Task: estimate the HSE06 result for OsSbS (P21/c, monoclinic).
Answer: calculated min. direct gap 2.01 eV
As measured, it has a band gap of 1.2 eV (powder, 300 K, handbook value).

Q: What does BLYP give for B2 AlIr (Pm-3m, cubic) (remark: without LO-TO splitting)?
A: The highest-frequency Γ mode without LO–TO splitting is 233 cm-1.

Q: What does PBE+D3 give for In2BP3 (I-4m2, tetragonal)?
A: The elastic constant C33 is 154.3 GPa, the elastic constant C44 is 44.90 GPa, the Poisson's ratio νH in the Hill approximation is 0.290, the Vickers hardness (empirical model) is 5.910 GPa, the longitudinal wave velocity of the polycrystalline aggregate is 5.423 km s⁻¹ and the speed of sound (shear waves, polycrystal) is 2.950 km s⁻¹.

Task: estimate the EAM (force field) result for hcp rhenium (P63/mmc, hexagonal) ((0001) in-plane biaxial strain of -1.2%).
Answer: lowest optical phonon frequency at Γ (imaginary shown as negative) 123.4 cm-1

Task: estimate the r2SCAN result for NaLiAs2S4 (Pc).
Answer: ρ 2.92 g/cc, decomposition energy ΔEd (compound minus competing phases) 5 meV/atom and cohesive energy Ec 3.23 eV/atom

Q: What does r2SCAN give for Al4Mn3Si2 (I4/mmm, tetragonal)?
A: The ρ is 4.82 g/cc, the decomposition energy ΔEd (compound minus competing phases) is 27 meV/atom, the cohesive energy Ec is 3.98 eV/atom and the D(EF) is 0.13 per eV per atom.

Q: What does r2SCAN give for CuAlO2, doped with 10^16 cm⁻³ Li, grown at 800 °C with anion share 0.25 and copper share 0?
A: The decimal logarithm of the hole number density per cubic centimetre is 17.34, the log10 dopant solubility [cm^-3] is 18.02 and the thermodynamic supersaturation is -0.432 eV.

Task: estimate the r2SCAN result for Ti2Rh4Sn3 (R-3m).
Answer: ρ 9.27 g/cc, cohesive energy Ec 5.20 eV/atom and D(EF) 0.52 per eV per atom

Q: What does r2SCAN give for ilmenite magnesium metastannate?
A: The calculated min. direct gap is 3.74 eV.

Q: What does MACE-MPA-0 (machine-learned potential) give for Al6Cu5Ir (Pmmm, orthorhombic) (remark: without LO-TO splitting)?
A: The highest-frequency Γ mode without LO–TO splitting is 343 cm-1.

Task: estimate the r2SCAN result for WMnSr2O6 (C2/c, monoclinic).
Answer: ρ 6.60 g/cc and cohesive energy Ec 5.97 eV/atom
As measured, WMnSr2O6 (cubic, (NH4)3FeF6 type, Fm-3m) has a density of 6.59 g/cm³ (calculated from lattice constant).

Q: What does PBEsol give for BeOs3Y2 (R-3m, rhombohedral)?
A: The net magnetization is 0.00 μ_B/atom.

Q: What does r2SCAN+rVV10 give for Hg2BrF (I4mm, tetragonal)?
A: The ρ is 8.17 g/cc and the cohesive energy Ec is 1.81 eV/atom.

Task: estimate the r2SCAN result for antiperovskite La3InO (Pm-3m) (remark: the magnetic order is undecided).
Answer: largest local moment 0.02 Bohr magnetons, μ0M 0.02 T, abs((N_↑ − N_↓)/(N_↑ + N_↓)) at EF 6 % and energy advantage of parallel spin alignment over the best alternative arrangement 1 meV per magnetic atom

Task: estimate the r2SCAN+rVV10 result for ordered Na0.5Li0.5F (P3m1, trigonal).
Answer: ρ 2.49 g/cc, decomposition energy ΔEd (compound minus competing phases) 101 meV/atom and cohesive energy Ec 4.12 eV/atom

Task: estimate the r2SCAN+D3 result for Cd(OH)2 (Cm).
Answer: ρ 4.95 g/cc and decomposition energy ΔEd (compound minus competing phases) -27 meV/atom
When Cd(OH)2 (Cm) is measured, the density is 4814 kg/m³ (γ, 293 K).

Task: estimate the isotropic Eliashberg theory in PBEsol result for antiperovskite InSc3N.
Answer: isotropic Eliashberg Tc 0.0 K

Q: What does HSE06 give for AuCuLi2Te2 (P-4m2, tetragonal)?
A: The calculated min. direct gap is 1.45 eV.

Q: What does r2SCAN give for TiCaGeO5 (P21/c, monoclinic) (nonmagnetic calculation)?
A: The volume is 12.1 Å³ per atom.

Task: estimate the PBE result for FeCoSn (P63/mmc).
Answer: ρ 8.97 g/cc, decomposition energy ΔEd (compound minus competing phases) 184 meV/atom, cohesive energy Ec 4.24 eV/atom and D(EF) 1.12 per eV per atom

Q: What does PBE give for tetragonal yttrium dicarbide (uniaxial strain ε = -2% along [001])?
A: The lowest optical phonon frequency at Γ (imaginary shown as negative) is 311.6 cm-1.

Q: What does r2SCAN+D4 give for CO2Cl2 (C2/m, monoclinic)?
A: The formation enthalpy is -0.87 eV/atom.

Q: What does PBE give for Al3P2As (I-4m2)?
A: The formation enthalpy is -0.58 eV/atom.

Q: What does r2SCAN+U give for ZnMoO4 (I-4)?
A: The calculated bandgap energy is 4.87 eV.
Experiment gives ZnMoO4 (P2/c) a band gap of 3.17 eV (powder, diffuse reflectance).